Q: What does r2SCAN give for GeSe in Pmmn?
A: The K_0 is 26 GPa.
When GeSe (Pnma) is measured, the bulk modulus is 37.9 GPa.

Q: What does r2SCAN give for HfNb5 in Cmmm?
A: The K_0 is 158 GPa.

Q: What does PET-OMat-S (machine-learned potential) give for Pt2AuAg3 in P-3m1?
A: The K_0 is 142 GPa.

Task: estimate the PET-MAD-S 1.6 (machine-learned potential) result for BiNbO4 in C2/c.
Answer: K_0 118 GPa

Q: What does r2SCAN give for Sr3Ir2O9 in R-3c?
A: The K_0 is 91 GPa.

Task: estimate the r2SCAN result for LaNbSi3 in P63/mmc.
Answer: K_0 120 GPa

Q: What does SevenNet-l3i5 (machine-learned potential) give for Ta2WVP4 in P-6m2?
A: The K_0 is 224 GPa.

Task: estimate the r2SCAN result for Mg8GeSi3O16 in Pm.
Answer: K_0 129 GPa

Task: estimate the SevenNet-0 (machine-learned potential) result for RuRh4Ga5 in P4/mmm.
Answer: K_0 187 GPa

Task: estimate the r2SCAN+rVV10 result for Bi17As2 in R3.
Answer: K_0 35 GPa

Task: estimate the PBEsol result for Pd3InSnSe2 in R-3m.
Answer: K_0 81 GPa

Task: estimate the r2SCAN result for Pd4Au3Zn in I4/mmm.
Answer: K_0 154 GPa

Q: What does PET-OMAD-S (machine-learned potential) give for Ti3TaIr2 in Cmmm?
A: The K_0 is 196 GPa.

Q: What does MACE-MPA-0 (machine-learned potential) give for Cu3Ag6In2 in C2/m?
A: The K_0 is 82 GPa.

Q: What does r2SCAN give for SmZnGa in P63/mmc?
A: The K_0 is 77 GPa.

Task: estimate the MACE-MPA-0 (machine-learned potential) result for WIr2Co in P4/mmm.
Answer: K_0 336 GPa

Q: What does rVV10 give for ScSb3Se4Te2 in Pm?
A: The K_0 is 36 GPa.

Q: What does r2SCAN+rVV10 give for BaSr2Al2P4 in C2/m?
A: The K_0 is 39 GPa.

Task: estimate the r2SCAN result for Sc2RhIr11Sn2B2 in Pmm2.
Answer: K_0 269 GPa

Q: What does r2SCAN give for Sr3WN4 in Pmn21?
A: The K_0 is 78 GPa.

Task: estimate the r2SCAN result for Mg3NbRh4 in I4/mmm.
Answer: K_0 154 GPa

Q: What does r2SCAN give for MgBe8P6 in P21/m?
A: The K_0 is 91 GPa.

Q: What does r2SCAN give for Sr2ErCu2GaO7 in Ima2?
A: The K_0 is 120 GPa.

Q: What does SevenNet-0 (machine-learned potential) give for AgCuSn in P-6m2?
A: The K_0 is 71 GPa.

Q: What does r2SCAN give for LuRu3B2 in P6/mmm?
A: The K_0 is 244 GPa.

Q: What does r2SCAN give for ZrTa2C2 in Immm?
A: The K_0 is 218 GPa.

Q: What does r2SCAN give for ordered Hg0.5Zn0.5Te in P-4m2?
A: The K_0 is 45 GPa.

Task: estimate the r2SCAN result for Ag2CdSnSe2S2 in C2.
Answer: K_0 51 GPa

Q: What does r2SCAN give for MnFeSi in P-62m?
A: The K_0 is 170 GPa.

Q: What does r2SCAN give for beta-Mn-type Pd3Ag2S?
A: The K_0 is 124 GPa.

Task: estimate the r2SCAN result for MnSc3Hf3N8 in R-3m.
Answer: K_0 225 GPa

Task: estimate the r2SCAN result for AuCu8 in I4/mmm.
Answer: K_0 162 GPa